DFT results

Compound  Symmetry  System  observed  Theory  Remark  Result
orthorhombic Ag$_2$GeTe$_2$Se  Cmc2$_1$  p-type transport  -  r2SCAN + spin-orbit coupling  The undoped crystal's own electrons and holes change the coefficient by 10 μV/K or more up to 10¹⁸ per cm³ at 300 K, up to 10¹⁹ at 600 K and up to 10²⁰ at 900 K, and the second set's often at heavier doping and lower temperature too. Those values, of which some even have their sign reversed, hang on the gap, and on giving electrons and holes the same relaxation time. r2SCAN usually makes a gap too narrow. HSE06 gives these bands a gap of 0.53 eV  Seebeck coefficient α for a doping density of 1e+18/cm³ at room temperature 207 μV/K; Seebeck coefficient α for a doping density of 1e+19/cm³ at room temperature 372 μV/K; Seebeck coefficient α for a doping density of 1e+20/cm³ at room temperature 190 μV/K; Seebeck coefficient α for a doping density of 1e+21/cm³ at room temperature 44 μV/K
monoclinic HfO$_2$  -  F$_{\mathrm{O}}$–N$_{\mathrm{i}}$ center  -  PBE0  F_O–N_i can rearrange into a lower defect  ε(+4/+3) − E$_v$ 1.14 eV; ε(+3/+2) − E$_v$ 2.25 eV; ε(+2/0) − E$_v$ 2.60 eV
orthorhombic BaZnF$_4$ (barium zinc fluoride)  Cmc2$_1$  O$_{\mathrm{F}}$, Wyckoff site 4a, x = 0, y = 0.47, z = 0.36  -  r2SCAN with HSE06 band edges  -  ε(+1/0) − E$_v$ 1.40 eV; E$_c$ − ε(+1/0) 5.74 eV; ε(0/-1) − E$_v$ 2.77 eV; E$_c$ − ε(0/-1) 4.37 eV
trigonal Ca$_9$Bi$_3$N$_2$ (calcium bismuth nitride)  P$\bar{3}$m1  -  -  r2SCAN+rVV10  -  ħω_p (intraband, unscreened) 2.13 eV; minimum principal-axis bare plasma energy ħω_p,min 1.94 eV; lowest plasmon excitation energy 12.17 eV; solar absorptance of an opaque sample 68 %; luminous transmittance T$_{lum}$ for a 10 nm thin film 70 %; hyperbolic bandwidth 0.00 eV
Zn2SeTe  P3m1  -  -  GAM  -  hole conductivity effective mass (directional harmonic mean) 0.239 m0; VRH shear modulus G 22.26 GPa; polycrystalline Young's modulus (Hill) 56.22 GPa; C$_{11}$ 70.57 GPa; C$_{12}$ 27.35 GPa
monoclinic SrTiV$_2$O$_8$ (strontium titanium vanadium oxide)  C2/m  p-type transport  -  r2SCAN + spin-orbit coupling  -  Seebeck coefficient α for a doping density of 1e+18/cm³ at 600 K 723 μV/K; Seebeck coefficient α for a doping density of 1e+19/cm³ at 600 K 525 μV/K; Seebeck coefficient α for a doping density of 1e+20/cm³ at 600 K 328 μV/K; Seebeck coefficient α for a doping density of 1e+21/cm³ at 600 K 146 μV/K
tetragonal MnRu$_3$Si$_2$ (manganese ruthenium silicide)  P4/mmm  -  -  DFT-r2SCAN  -  E$_{form}$ -0.54 eV atom⁻¹
tetragonal Hf-Mo-Al compound Hf$_2$MoAl  P4/mmm  -  -  DFT-r2SCAN  -  Fermi-level density of states 0.51 per eV per atom
rhombohedral Ag-Zn compound Ag$_2$Zn$_3$  R$\bar{3}$m  -  -  DFT-r2SCAN  -  shortest Zn–Zn distance 2.68 Å; d$_{NN}$(Ag–Zn) 2.77 Å
triclinic C$_{18}$H$_{33}$N$_3$O$_5$  P1  -  -  r2SCAN+rVV10  -  carbon 2p occupation number per atom 2.8; centre of gravity of the occupied C 2p states with respect to the top of the valence band -4.72 eV; hydrogen 1s occupation number per atom 0.7; centre of gravity of the occupied H 1s states with respect to the top of the valence band -4.96 eV; oxygen 2p occupation number per atom 4.5; centre of gravity of the occupied O 2p states with respect to the top of the valence band -3.19 eV
cubic Ti-Mn-Fe compound Ti$_2$MnFe  Fm$\bar{3}$m  (100) surface plane, terminated by 2 Ti over MnFe  -  DFT-r2SCAN  -  work function φ 3.57 eV
cubic Pt-Cu-Al compound PtCuAl$_2$  Fm$\bar{3}$m  neutral V$_{\mathrm{Pt}}$, pure-element reservoirs, 32-atom supercell  -  DFT-PBEsol  -  E$_f$ 2.82 eV
Ag2ZnSnTe4  I-4  self-trapped hole  -  r2SCAN+rVV10  no self-trapped carrier was found  self-trapping energy 0.00 eV
PdTe2  P-3m1  -  band gap = 0 eV (a metal, no gap)  revPBE  -  calculated bandgap 0.00 eV
hexagonal Cs$_3$B$_6$H$_{12}$Se$_4$Br  P6$_3$mc  Si$_{\mathrm{B}}$, 6c position, (x, y, z) = (0.44, 0.56, 0.67), μ$_i$ fixed by equilibrium with the crystal's decomposition products  -  r2SCAN with HSE06 band edges  -  energy of defect formation with the Fermi level at the gap centre 2.77 eV
trigonal Hf$_2$TiSe$_6$ (hafnium titanium selenide)  P$\bar{3}$1m  two-dimensional structure, number of layers: 1  -  HSE06+D3  -  calculated bandgap 0.86 eV